Laboratory data

compound & method & cell volume V [Å³] \\
\hline
ZrC (NaCl type, Fm-3m, 8 atoms per cell) & experiment & 103.1 \\
Li2Ca2Si2O7 (hexagonal, P6122, 78 atoms per cell, powder, XRD) & experiment & 930.3 \\
Ca2SiO4 (K2NiF4 type, I4/mmm, 14 atoms per cell, synthesized at 22-26 GPa, powder X-ray diffraction) & experiment & 148.1 \\
LaPb3 (Pm-3m, Z = 1, diffraction) & experiment & 120.6 \\
CsCN5 (P21/c, Z = 4, 293 K, diffraction) & experiment & 457.8 \\
NdOs4Sb12 (filled skutterudite, Im-3, Z = 2) & experiment & 804.1 \\
NaFeO2 (γ, P41212, 16 atoms per cell, 1273 K, neutron powder diffraction) & experiment & 232.7 \\
UCu5 (F-43m, Z = 4) & experiment & 348.9 \\